Electron affinity
- gold: 2.31 eV
- zinc: no stable anion
- neon: no stable anion
- lead: 0.36 eV
- oxygen: 1.46 eV
- titanium: 0.076 eV
- dysprosium: 0.015 eV
- zirconium: 0.43 eV
- copper: 1.24 eV
- cadmium: no stable anion